Calculated properties

Compound & Space group & Case & Theory & Remark & Result & measured \\
\hline
BiInKCs & R3m & 1 GPa & AK13 & - & computed smallest direct gap 1.255 eV & - \\
AgNaO$_{2}$ & C2/c & - & DFT (PBEsol) & - & computed smallest direct gap 1.625 eV & - \\
GaHg$_{2}$AgTe$_{4}$ & I$\bar{4}$ & - & TASK & - & computed smallest direct gap 0.381 eV & - \\
SnZrSe$_{2}$S$_{2}$ & P$\bar{4}$ & 4.5 GPa & DFT-LDA & - & computed smallest direct gap 0.808 eV & - \\
PtSrPoO$_{6}$ & P312 & (11$\bar{2}$0) slab, 8.1 Å slab & HSE06 hybrid DFT & - & computed smallest direct gap 1.336 eV & - \\
SrPSe$_{3}$ & P2$_{1}$/c & (110) slab, 9.2 Å slab & DFT (PBEsol) & doubtful: the gap is so narrow that the bands may be crossed or inverted & computed smallest direct gap 0.065 eV & - \\
2H-WSe$_{2}$ & - & - & HISS & - & computed smallest direct gap 2.000 eV & smallest direct gap = 1.62 eV (spectroscopic ellipsometry) \\
MgCN$_{2}$ & R$\bar{3}$m & - & revTPSS & - & computed smallest direct gap 4.743 eV & - \\
SnCu$_{2}$Te$_{3}$ & Imm2 & biaxial ε$_{∥}$ = +3%, (010) plane & HSE12s & doubtful & computed smallest direct gap 0.336 eV & - \\
Al$_{3}$B$_{3}$N$_{3}$SbP$_{2}$ & P31m & - & GW (G₀W₀@HSE06) & - & computed smallest direct gap 1.782 eV; median energy of the optical transitions 6.948 eV & - \\
GaSF & P3m1 & 2 GPa & DD-r2SCANH & - & computed smallest direct gap 5.754 eV & - \\
BaSrO4 & C2/m & at 8 GPa & evGW@r2SCAN & - & computed smallest direct gap 5.240 eV; median energy of the optical transitions 13.19 eV & - \\
In3VO4 & Imm2 & - & rMGGAC & - & computed smallest direct gap 0.970 eV & - \\
NaNCO & Cmcm & - & TPSS & - & computed smallest direct gap 5.073 eV & - \\
In$_{3}$Ru & P4$_{2}$/mnm & applied [001]–[110] shear of +3.6% & HISS & - & computed smallest direct gap 1.136 eV; energy relative to the unstrained cell 6.845 meV/atom; shear stress 2.770 GPa & - \\
half-Heusler NiLuSb & F$\bar{4}$3m & - & HSE06 hybrid DFT & - & computed smallest direct gap 1.586 eV & - \\